Simulation summary

## C6H5N3OS (P21)
r2SCAN+rVV10 results
volume per atom: 10 Å3/atom
measured: volume = 10.86 Å³/atom (diffraction)